First-principles data

When Zn (P63/mmc) at ambient pressure is measured, the volume is 15.21 Å³/atom (diffraction). Within GGA-PBEsol, hexagonal close-packed Zn (at 12 GPa) is found to have a volume of 12.9 Å³/atom.